Calculated properties

crystal	space group	case	measured	functional	remark	formation energy [eV atom⁻¹]
Ca2IrPt3	R-3m	-	-	PET-OMat-S (machine-learned potential)	-	-0.82
Ac3BC2N	Cmcm	-	-	DFT (r2SCAN)	-	-0.57
Mg2Rh2Ga3	C2/m	-	-	DFT (r2SCAN)	-	-0.56
NaIn2S3	P-3m1	-	-	DFT (r2SCAN)	-	-0.91
CuHgGeF6	C2	-	-	DFT (r2SCAN)	-	-2.05
NiAgRuCu2Al5	Cm	-	-	MS-PBEl	doubtful: it includes the strain energy of another functional's geometry	-0.32
Y4Sb3Bi	P2/c	-	-	PET-OMat-S (machine-learned potential)	-	-1.09
τ-Ta2Ni21B6	-	-	-	DFT (r2SCAN)	-	-0.32
Ni2MnGeO6	R-3	-	-	r2SCAN+U	-	-1.66
ordered Zn0.25Mg0.75Se0.25Te0.5S0.25	Pm	-	-	DFT (LDA)	doubtful: it includes the strain energy of another functional's geometry	-0.92
BaPtAg	P-6m2	-	-	DFT (r2SCAN)	-	-0.51
CaMg2Ge	P4/nmm	-	-	DFT (r2SCAN)	-	-0.40
Pd5ZnP	P4/mmm	-	-	DFT (LDA)	-	-0.51
LaHfTaIr2	I-4m2	-	-	DFT (r2SCAN)	-	-0.80
AuSi7O16	C2	-	-	DFT (r2SCAN)	-	-2.56
MnP-type IrSi	-	-	formation enthalpy -129 kJ/mol	DFT (r2SCAN)	-	-0.73
Mg2Ni3Rh	P63/mmc	-	-	DFT (r2SCAN)	-	-0.24
InB3As4	Cm	-	-	DFT (r2SCAN)	-	0.11
LiCaNpO5	C2/c	-	-	DFT (r2SCAN)	-	-2.81
Fr2Li3GaO4	Ibam	-	-	DFT (r2SCAN)	-	-1.86
CuHg2GaS4	I-4	-	-	DFT (r2SCAN)	-	-0.46
Mn2FeSnO6	P1	-	-	r2SCAN+U	-	-1.88
Bi2Te2Se0.4S0.6	R-3m	randomly mixed alloy	-	r2SCAN+rVV10	-	-0.34
Mg2ZnAl	P4mm	-	-	SOGGA	-	0.02